Computed values

| Formula | Symmetry | System | Method | Remark | Result | measured |
|---|---|---|---|---|---|---|
| Ni₄PdPt₃ | P4/mmm | - | r²SCAN | - | formation energy -0.03 eV atom⁻¹ | - |
| C₉H₁₀HoN₃O₉ | P1̄ | - | HSE06 | 4f levels left out | calculated smallest valence-to-conduction band separation at the same k-point 4.29 eV | - |
| Ti₂Nb₃Cu₂ | C2/m | - | r²SCAN | - | elastic modulus c46 -4.0 GPa | - |
| Sr₂Ca₂P₂O | I4/mmm | 600 K | r²SCAN | - | Λ_median of heat-carrying phonons 19 nm; median velocity of the phonons responsible for heat conduction 3.3 km s⁻¹; median relaxation time of heat-carrying phonons 5.2 ps | - |
| TiRhPtZn | I-4m2 | - | r²SCAN | - | mean imaginary part of the interband dielectric function from 800 to 2500 nm 19 | - |
| Sc₅As₄Se | Immm | - | MS0 | - | calculated energy gap 0.00 eV | - |
| AgC2N3 | Pnma | +1.2% biaxial strain in the (100) plane | PBEsol | doubtful | CBM effective mass 0.78 mₑ | - |
| chalcopyrite magnesium germanium arsenide | - | - | r²SCAN | - | bulk modulus 60 GPa | - |
| C₂₀H₂₀S₂ | P1̄ | - | HSE06+D3(BJ) | doubtful | CBM effective mass 2.40 mₑ | - |
| MgGaAlO₄ | Cm | Pb_Al (6-fold site), site fraction 1/8 | HSE06 | - | cell parameter a 10.13 Å; length of lattice vector b 5.862 Å; lattice constant c 5.848 Å; avg. dopant–NN distance (6 neighbors) 2.268 Å; atomic volume change ΔΩ/Ω0 3.068 % | - |
| Ba₂CaFeMo₂O₉ | Pc | - | r²SCAN | - | highest magnetic moment on any atom 3.67 μ_B; saturation magnetization 0.00 T; absolute value of the spin polarization at EF 0.00 %; energy advantage of parallel spin alignment over the best alternative arrangement -61 meV per magnetic atom | - |
| Ag₂MgGeSe₄ | I4̄ | mobile electrons | r²SCAN + SOC | - | Seebeck coefficient at 600 K and a carrier concentration of 1e+18 cm⁻³ -340 μV K⁻¹; Seebeck coefficient at 600 K and a carrier concentration of 1e+19 cm⁻³ -162 μV K⁻¹; Seebeck coefficient at 600 K and a carrier concentration of 1e+20 cm⁻³ -69 μV K⁻¹ | - |
| Ca₂NiGa₃ | Cm | - | r²SCAN | - | atomic volume 19.8 Å³ per atom | - |
| CaMg₆Y | P6̄m2 | - | PBEsol | - | single-crystal elastic constant C33 79.32 GPa; single-crystal elastic constant C44 19.28 GPa; Poisson's ratio (Voigt–Reuss–Hill average) 0.326; aggregate compressional wave velocity VP 4.970 km s⁻¹; vt (polycrystal) 2.528 km s⁻¹; elastic Debye temperature θD 287.2 K | - |
| Bi₂O₂(C₄O₄) | C2/m | - | r²SCAN and r²SCAN+rVV10 | - | largest ωLO among the polar modes 1626 cm-1 | - |
| Ag₂SbTeSe₂ | Cmc2₁ | - | r²SCAN+rVV10 | - | principal EFG component Vzz at the Ag site 5.65 ×10²¹ V/m²; electric field gradient asymmetry η at the silver nucleus 0.33; principal EFG component Vzz at the Sb site -7.74 ×10²¹ V/m²; electric field gradient asymmetry η at the antimony nucleus 0.07; unsigned quadrupole coupling constant (QCC) of Sb 102 MHz; highest ν_NQR(Sb) 30.4 MHz | - |
| HfZrPd2Sn2 | Pm | - | r²SCAN | - | VB1–VB2 splitting 0.00 eV | - |
| Te2O3F2 | P-1 | interstitial Te | r²SCAN+rVV10 with HSE06 band edges | further charges may be stable | E_ZPL (hole capture, initial charge +1) 2.72 eV; relaxation energy for hole capture in charge state +1 0.87 eV; mean phonon energy Eph for capture of a hole by the +1 charge state 38 meV; lower bound on the electron–phonon coupling strength (Huang–Rhys S) for hole capture at defect charge +1 22.8; photoluminescence peak energy for radiative recombination of a valence-band hole with the defect in charge state +1 1.85 eV | - |
| HfMoAs₄ | Cm | - | r²SCAN | - | bulk modulus 128 GPa | - |
| TeSe₂O₆ | P2₁/c | mobile electrons | r²SCAN + SOC | - | Seebeck coefficient at 300 K and a carrier concentration of 1e+18 cm⁻³ -415 μV K⁻¹; Seebeck coefficient at 300 K and a carrier concentration of 1e+19 cm⁻³ -227 μV K⁻¹; Seebeck coefficient at 300 K and a carrier concentration of 1e+20 cm⁻³ -99 μV K⁻¹; Seebeck coefficient at 300 K and a carrier concentration of 1e+21 cm⁻³ -54 μV K⁻¹ | - |
| Y1.25Gd0.75O3 | Ia-3 | random alloy | r²SCAN | - | enthalpy of mixing 1.6 meV/atom; alloy interaction parameter 0.017 eV per shared site; theoretical density 6.04 g/cc; volume in excess of the Vegard's law prediction 0.0 % | - |
| FeH2Cl2 | Cccm | - | r²SCAN+U+rVV10 | - | average QTAIM charge of Fe 1.33 e; average QTAIM charge of H 0.00 e; average QTAIM charge of Cl -0.66 e | - |
| MgZnO₂ | Pmn2₁ | +1.6% biaxial strain in (001), no Poisson relaxation | r²SCAN+D4 | - | calculated energy gap 2.25 eV | Mg0.5Zn0.5O (alloy): band gap 4.5 eV (film, metastable solid solution) |
| Pb₃ZrTi₂O₉ | P4mm | - | PBEsol | doubtful: it relaxed to a cell whose proportions differ from the given one's by over 8% | atomic volume 13.1 Å³ per atom | - |
| Y₂Ni₃IrGe₄ | P4̄m2 | - | r²SCAN | - | yttrium 4d occupation number per atom 2.2; centre of gravity of the occupied Y 4d states with respect to the Fermi energy -2.93 eV; nickel 3d occupation number per atom 8.9; centre of gravity of the occupied Ni 3d states with respect to the Fermi energy -2.34 eV; iridium 5d occupation number per atom 8.1; centre of gravity of the occupied Ir 5d states with respect to the Fermi energy -3.27 eV | - |
| carbon dioxide (CO₂) | P4₂/mnm | - | r²SCAN+D3(BJ) | - | single-crystal elastic constant C33 18.15 GPa; single-crystal elastic constant C44 9.87 GPa; Poisson's ratio (Voigt–Reuss–Hill average) 0.287 | CO2 (Pa-3): Poisson's ratio 0.26 (80 K) |
| La₄S₃ | R3̄m | - | r²SCAN+rVV10 | - | R at λ = 450 nm 25 %; R at λ = 550 nm 33 %; R at λ = 633 nm 51 %; R at λ = 650 nm 55 % | - |
| FeInNpO₆ | P4₂nm | - | r²SCAN+U | - | magnitude of ms(Fe) with SOC 4.01 μ_B; magnitude of ms(Np) with SOC 1.04 μ_B; net μ_spin (SOC) 5.94 μB per formula unit | - |
| Zr/α-Ga₂O₃(0001) Schottky junction | - | - | r²SCAN with HSE06 band edges | this method failed its lab check | n-type barrier height 0.13 eV; p-type barrier height 4.50 eV | - |
| Sr₂Rh₁₂As₇ | P6̄ | - | r²SCAN | - | mean Bader basin volume V_Bader of Sr 16.2 Å^3; mean Bader basin volume V_Bader of Rh 16.5 Å^3; mean Bader basin volume V_Bader of As 15.3 Å^3 | - |
| CsBiS₂ | R3m | - | PBEsol | - | cell parameter a 4.131 Å; lattice constant c 24.07 Å; theoretical density 5.686 g/cc; average distance from each atom to its closest neighbor 2.983 Å | - |
| Zr–Al–O glass (18.2 at.% Zr, 18.2 at.% Al and 63.6 at.% O) | - | Zr_Al, mean value for the sites sampled | HSE06 | this method missed its lab check; a learned potential made the glass; only 2 of 6 sites gave a value | vertical trap level above the valence band edge for q = -1 → 0 3.20 eV; E_CBM − ε_vert(-1→0) 1.82 eV | - |